the Ta-Nb-Ru compound TaNb2Ru (space group No. 123) was studied in r2SCAN meta-GGA, where its formation energy relative to the convex hull equals 46 meV per atom, its cohesion energy equals 7.01 eV atom⁻¹, its DOS(E_F) equals 0.43 per eV per atom, its γ_band equals 4.08 mJ/(mol K²), its ρ equals 11.52 g/cm^3 and its heat of formation with spin-orbit effects included equals -0.237 eV atom⁻¹. Within PBEsol+DMFT, A15 V3Ge (space group No. 223) (-1.2% uniaxial strain along [110]) is found to have a Sommerfeld coefficient γ of 22.436 mJ/(mol K²). In experiments on V3Ge (Pm-3n), the Sommerfeld coefficient is 32.32 mJ/(mol K²) (by relaxation calorimetry, on a polycrystal). VIr2Pt (space group Ama2) was studied in r2SCAN meta-GGA, where its formation energy relative to the convex hull equals 44 meV per atom, its cohesion energy equals 6.65 eV atom⁻¹, its DOS(E_F) equals 0.63 per eV per atom, its γ_band equals 5.96 mJ/(mol K²), its ρ equals 18.67 g/cm^3 and its heat of formation with spin-orbit effects included equals -0.493 eV atom⁻¹. the Sc-Zr-Ru compound ScZr4Ru5 (space group No. 123) was studied in r2SCAN meta-GGA, where its formation energy relative to the convex hull equals 9 meV per atom, its cohesion energy equals 6.55 eV atom⁻¹, its DOS(E_F) equals 0.26 per eV per atom, its γ_band equals 6.1 mJ/(mol K²) and its ρ equals 8.86 g/cm^3. Within r2SCAN meta-GGA, the La-Mg-Ni compound La2MgNi2 (space group No. 127) is found to have a heat capacity C_v at 50 K of 65.5 J/(mol K), a heat capacity C_v at 100 K of 101.5 J/(mol K), a heat capacity C_v at 200 K of 118.0 J/(mol K), a heat capacity C_v at 298 K of 121.5 J/(mol K), a heat capacity C_v at 600 K of 124.0 J/(mol K) and a heat capacity C_v at 1000 K of 124.5 J/(mol K). Within PBEsol+DMFT, TaCo2Al2 (space group Fmmm) is found to have a Sommerfeld coefficient γ of 42.075 mJ/(mol K²). The (001) surface of VW2Si6 (space group C222) (6.4 Å film) was studied in PBEsol+DMFT, where its Sommerfeld coefficient γ equals 12.879 mJ/(mol K²). the Ru-Al compound RuAl3 (space group No. 223) was studied in DFT (PBEsol), where its lowest Γ-point phonon frequency excluding acoustic modes (imaginary reported as negative) equals 139.2 cm-1, its direction-averaged CLTE at 300 K equals 11.64 10⁻⁶/K, its Grüneisen parameter at 300 K equals 2.064, its heat capacity C_p at 300 K equals 91.36 J/(mol K) and its S at 298.15 K equals 106.44 J/(mol K). Within r2SCAN meta-GGA, Ag3Hf2F14 (space group P-1) is found to have a phonon entropy at 50 K of 66 J/(mol K), a phonon entropy at 100 K of 186 J/(mol K), a phonon entropy at 200 K of 390 J/(mol K), a phonon entropy at 298 K of 543 J/(mol K), a phonon entropy at 600 K of 847 J/(mol K) and a phonon entropy at 1000 K of 1083 J/(mol K). silver bismuth cadmium oxide (Ag3BiCd2O6) (space group No. 12) was studied in r2SCAN meta-GGA, where its formation energy relative to the convex hull equals 0.0 meV per atom, its cohesion energy equals 3.31 eV atom⁻¹, its DOS(E_F) equals 0.04 per eV per atom, its γ_band equals 1.2 mJ/(mol K²), its ρ equals 7.52 g/cm^3 and its heat of formation with spin-orbit effects included equals -0.767 eV atom⁻¹. Within r2SCAN meta-GGA, the V-Mo-Al compound VMo2Al (space group No. 40) is found to have a formation energy relative to the convex hull of 5 meV per atom, a cohesion energy of 5.15 eV atom⁻¹, a DOS(E_F) of 0.59 per eV per atom, a γ_band of 5.56 mJ/(mol K²) and a ρ of 7.66 g/cm^3. Within r2SCAN meta-GGA, rubidium thallium oxide (RbTlO2) (space group No. 166) is found to have a phonon entropy at 50 K of 16.0 J/(mol K), a phonon entropy at 100 K of 44.4 J/(mol K), a phonon entropy at 200 K of 91.2 J/(mol K), a phonon entropy at 298 K of 125.2 J/(mol K), a phonon entropy at 600 K of 190.8 J/(mol K) and a phonon entropy at 1000 K of 240.8 J/(mol K). Within r2SCAN meta-GGA, barium gold tin germanide (Ba2Au4Sn3Ge) (space group No. 115) is found to have a formation energy relative to the convex hull of 14 meV per atom, a cohesion energy of 3.74 eV atom⁻¹, a DOS(E_F) of 0.42 per eV per atom, a γ_band of 9.8 mJ/(mol K²), a ρ of 9.69 g/cm^3 and a heat of formation with spin-orbit effects included of -0.610 eV atom⁻¹. Within r2SCAN meta-GGA, the Ti-Bi compound Ti5Bi4 (space group No. 87) is found to have a formation energy relative to the convex hull of 0.0 meV per atom, a cohesion energy of 3.88 eV atom⁻¹, a DOS(E_F) of 0.54 per eV per atom, a γ_band of 11.34 mJ/(mol K²), a ρ of 8.28 g/cm^3 and a heat of formation with spin-orbit effects included of -0.227 eV atom⁻¹. the Hf-Pt-Au compound Hf2Pt3Au3 (space group No. 155) was studied in r2SCAN meta-GGA, where its formation energy relative to the convex hull equals 79 meV per atom, its cohesion energy equals 5.77 eV atom⁻¹, its DOS(E_F) equals 0.41 per eV per atom, its γ_band equals 7.68 mJ/(mol K²), its ρ equals 18.24 g/cm^3 and its heat of formation with spin-orbit effects included equals -0.758 eV atom⁻¹. Within r2SCAN, harmonic, LiSc2O3 (space group Cmcm) is found to have an upper bound over lower bound of the lowest forbidden phonon frequency range (DFT-r2SCAN, 1 if there is none) of 1, a zero-point energy (r2SCAN) of 65.1 meV per atom and a S_vib(298 K, r2SCAN) of 98.4 J/(mol K). CaLaNi6Pd2B2 (space group No. 191) was studied in r2SCAN meta-GGA, where its formation energy relative to the convex hull equals 42 meV per atom, its cohesion energy equals 4.98 eV atom⁻¹, its DOS(E_F) equals 0.34 per eV per atom, its γ_band equals 9.7 mJ/(mol K²) and its ρ equals 7.87 g/cm^3. lead telluride (PbTe2) (space group No. 205) was studied in r2SCAN+rVV10, where its heat capacity C_v at 50 K equals 51.0 J/(mol K), its heat capacity C_v at 100 K equals 66.3 J/(mol K), its heat capacity C_v at 200 K equals 72.3 J/(mol K), its heat capacity C_v at 298 K equals 73.8 J/(mol K), its heat capacity C_v at 600 K equals 74.7 J/(mol K) and its heat capacity C_v at 1000 K equals 74.7 J/(mol K). Ba2Pt3AgSn4 (space group P-4m2) was studied in r2SCAN meta-GGA, where its formation energy relative to the convex hull equals 15 meV per atom, its cohesion energy equals 4.46 eV atom⁻¹, its DOS(E_F) equals 0.47 per eV per atom, its γ_band equals 11.1 mJ/(mol K²), its ρ equals 9.69 g/cm^3 and its heat of formation with spin-orbit effects included equals -0.735 eV atom⁻¹. Within r2SCAN meta-GGA, iron iridium gallium germanide (Fe4Ir2GaGe) (space group No. 115) is found to have a formation energy relative to the convex hull of 37 meV per atom, a cohesion energy of 5.16 eV atom⁻¹, a DOS(E_F) of 0.56 per eV per atom, a γ_band of 10.48 mJ/(mol K²), a ρ of 12.04 g/cm^3 and a heat of formation with spin-orbit effects included of -0.200 eV atom⁻¹. MoPb2S4Se2 (space group No. 164) was studied in PBEsol+DMFT, where its Sommerfeld coefficient γ equals 18.180 mJ/(mol K²). Sr8Ca3 (space group C2/m) was studied in r2SCAN meta-GGA, where its formation energy relative to the convex hull equals 24 meV per atom, its cohesion energy equals 1.86 eV atom⁻¹, its DOS(E_F) equals 0.90 per eV per atom, its γ_band equals 23.2 mJ/(mol K²) and its ρ equals 2.35 g/cm^3. barium zinc niobate (Ba3ZnNb2O9) (space group No. 164) was studied in r2SCAN meta-GGA, where its phonon entropy at 50 K equals 27 J/(mol K), its phonon entropy at 100 K equals 102 J/(mol K), its phonon entropy at 200 K equals 246 J/(mol K), its phonon entropy at 298 K equals 360 J/(mol K), its phonon entropy at 600 K equals 594 J/(mol K) and its phonon entropy at 1000 K equals 778 J/(mol K). the Ba-Ag-Sn compound BaAg2Sn2 (space group No. 129) was studied in r2SCAN meta-GGA, where its formation energy relative to the convex hull equals 26 meV per atom, its cohesion energy equals 3.27 eV atom⁻¹, its DOS(E_F) equals 0.46 per eV per atom, its γ_band equals 5.45 mJ/(mol K²), its ρ equals 7.30 g/cm^3 and its heat of formation with spin-orbit effects included equals -0.406 eV atom⁻¹. When BaAg2Sn2 (ThCr2Si2 type, I4/mmm) is measured, the density is 7.47 g/cm³ (X-ray density, X-ray diffraction). Within r2SCAN+rVV10, amorphous GeAsSe (atomic ratio Ge:As:Se = 20:50:30) (remark: a learned potential made the glass) is found to have a vibrational entropy at 300 K of 4.61 k_B per atom and a vibrational zero-point energy of 28.5 meV per atom. cesium rubidium hydride (Cs2RbH3) (space group No. 164) (element: H) was studied in r2SCAN, harmonic, at constant volume, where its isochoric heat capacity at 298 K from r2SCAN harmonic lattice dynamics equals 121.2 J/(mol K). nickel platinum iridium oxide (NiPtIrO6) (space group No. 163) was studied in r2SCAN meta-GGA, where its formation energy relative to the convex hull equals 121 meV per atom, its cohesion energy equals 4.56 eV atom⁻¹, its DOS(E_F) equals 0.19 per eV per atom, its γ_band equals 4.14 mJ/(mol K²), its ρ equals 9.43 g/cm^3 and its heat of formation with spin-orbit effects included equals -0.752 eV atom⁻¹. the Ta-Co-Ni-Pt compound TaCoNiPt (space group No. 47) was studied in r2SCAN meta-GGA, where its cohesion energy equals 6.15 eV atom⁻¹, its DOS(E_F) equals 0.18 per eV per atom, its γ_band equals 1.72 mJ/(mol K²), its ρ equals 15.53 g/cm^3 and its heat of formation with spin-orbit effects included equals -0.398 eV atom⁻¹. The (001) surface of W2Mo (space group Cmcm) (6.7 Å film) was studied in PBEsol+DMFT, where its Sommerfeld coefficient γ equals 6.288 mJ/(mol K²). Zr2VSe6 (space group C2/m) was studied in PBEsol+DMFT, where its Sommerfeld coefficient γ equals 44.640 mJ/(mol K²). the Y-Mg-Rh-Sn compound Y2MgRh4Sn3 (space group No. 115) was studied in r2SCAN meta-GGA, where its formation energy relative to the convex hull equals 128 meV per atom, its cohesion energy equals 4.86 eV atom⁻¹, its DOS(E_F) equals 0.56 per eV per atom, its γ_band equals 13.2 mJ/(mol K²), its ρ equals 7.91 g/cm^3 and its heat of formation with spin-orbit effects included equals -0.707 eV atom⁻¹. Cu3Al with Bi on 2 of 6 Al sites was studied in r2SCAN meta-GGA (remark: it fails the test of stability), where its relative formation volume equals -7.28 %, its Δ_fH equals -0.0287 eV/atom and its energy above the convex hull of competing phases equals 0.1059 eV/atom.